With r2SCAN, we obtain for TiAgIn2 (space group P4/mmm) an elastic constant (C11) of 151 GPa, an elastic constant (C12) of 52.2 GPa, an elastic constant (C13) of 75.8 GPa, an elastic constant (C33) of 112 GPa, an elastic constant (C44) of 46.8 GPa and an elastic constant (C66) of 42.5 GPa. Calculations on Ir2O6Ra (space group P-31m, trigonal) with r2SCAN yield a distance to the next valence band of its spin of 0.25 eV. With r2SCAN+rVV10, we obtain for LuPd(111) [Pm-3m] on top of CuAl(10-1) [C2/m] a work of separation of 3.23 J/m², a shortest distance across of 2.42 Å and a contact potential of -0.605 eV. Calculations on barium aluminum oxide (space group Ama2, orthorhombic) ((001) biaxial strain, ε∥ = +2%, ε⊥ = 0) with HSE06 yield a theoretical smallest direct gap of 5.461 eV. In experiments on BaAl2O4 (P63), the optical gap is 6.5 eV (roughly, at 10 K, by ultraviolet excitation spectroscopy, on a powder). Calculations on Al2GaN3 (space group I4/mmm, tetragonal) ((001) biaxial strain, ε∥ = -2.4%, ε⊥ = 0) with PBEsol+D3(BJ) yield a theoretical smallest direct gap of 3.967 eV. Measurements on Al2GaN3 (alloy, P63mc) find a band gap of 4.87 eV (film, optical transmittance and reflectance). Calculations on C8H16N2O6 (space group P2_1/c, monoclinic) with r2SCAN+rVV10 yield an electron mass (at 8° from [101]) of 21 m_e, an electron mass (along b) of 38 m_e and an electron mass (at 4° from [10−1]) of 39 m_e. Calculations on CoHf2Sc (space group Cmcm, orthorhombic) with r2SCAN yield a plasma frequency of 2.30 eV, a rms Fermi velocity of 2.00 ×10⁵ m/s, a resistivity times mean free path of 20.6 ×10⁻¹⁶ Ω m², a lowest plasma frequency of 2.20 eV, a highest plasma frequency of 2.41 eV and a resistivity times mean free path along best axis of 18.7 ×10⁻¹⁶ Ω m². Calculations on N3Ta32 (space group P2/m, monoclinic) with r2SCAN yield a states at the Fermi level per eV per atom of its element (Ta 5d) of 0.81 and a states at the Fermi level per eV per atom of its element (N 2p) of 0.080. Calculations on CaB5O8(OH)·H2O (space group P2_1/c, monoclinic) with r2SCAN+rVV10 yield a volume of 9.4 Å³ per atom. Experiment gives it a volume of 9.61 Å³/atom (diffraction). Calculations on alpha-WB (space group I41/amd) (at 300 K) with r2SCAN yield a cubic forces at classical thermal displacements percent of harmonic of 11, a four phonon percent of heat carrying phonons scattering of 3 and a tunnelling percent of conductivity of 1. With r2SCAN+rVV10, we obtain for La5SSb4 (space group I4/m, tetragonal) a band centre from the Fermi level (filled shells, Sb 5p) of -2.23 eV, an electrons per atom (filled shells, S 3p) of 4.7 and a band centre from the Fermi level (filled shells, S 3p) of -4.08 eV. Calculations on SrRhCu2 (space group R3m) with r2SCAN yield a states at the Fermi level per eV per atom of its element (Sr 4d) of 0.20, a states at the Fermi level per eV per atom of its element (Rh 4d) of 0.77 and a states at the Fermi level per eV per atom of its element (Cu 3d) of 0.16.